Calculated properties

Formula & Symmetry & Case & Method & Cell volume per atom [Å^3/atom] & expt. \\
\hline
tetragonal WC & I4$_{1}$md, No. 109 & - & r²SCAN & 10.4 & WC (P-6m2): volume = 10.32 Å³/atom (diffraction) \\
Sn6Fe6Dy & Cmcm & - & r²SCAN & 17.5 & Sn6Fe6Dy (Cmmm): volume = 17.04 Å³/atom (diffraction) \\
monoclinic AsSe & P2$_{1}$/c, No. 14 & - & PET-OMAD-S+D3(BJ) (machine-learned potential) & 22.4 & volume = 26.63 Å³/atom (diffraction) \\
monoclinic K$_{2}$TlP$_{7}$ & Cc, No. 9 & - & r2SCAN+rVV10 & 26.6 & - \\
orthorhombic CeSi$_{2}$P$_{6}$ & Cmc2$_{1}$, No. 36 & - & r²SCAN & 20.7 & - \\
tetragonal Nb$_{5}$Se$_{4}$ & I4/m, No. 87 & - & PBEsol & 18.3 & - \\
orthorhombic MnPd$_{3}$Al & Cmcm, No. 63 & - & r²SCAN & 14.6 & - \\
tetragonal Ir$_{4}$Co$_{3}$Ni$_{3}$ & P4/mmm, No. 123 & 1:1 superlattice & PET-OMat-S (machine-learned potential) & 12.4 & - \\
trigonal Ta$_{2}$MnS$_{2}$Se$_{4}$ & P3m1, No. 156 & spin polarisation off & rev-vdW-DF2 & 20.4 & - \\
rhombohedral SnSi$_{8}$C & R3m, No. 160 & - & GFN1-xTB (tight binding) & 20.5 & - \\
monoclinic KNa$_{2}$Np$_{3}$Se$_{6}$ & C2/m, No. 12 & - & r2SCAN+rVV10 & 28.1 & - \\
Pu2ScLiO8 & Cmmm & - & r²SCAN & 12.6 & - \\
trigonal TaMoSe$_{2}$Te$_{2}$ & P3m1, No. 156 & biaxially strained by -1.6% in the (0001) plane & BEEF-vdW & 24.6 & - \\
Au3Ag4 & Immm & - & PBEsol & 16.7 & - \\
rhombohedral ZnAl$_{5}$Si & R3m, No. 160 & - & r²SCAN & 15.4 & - \\
KTlGeCl6 & F-43m & - & PBEsol & 25.0 & - \\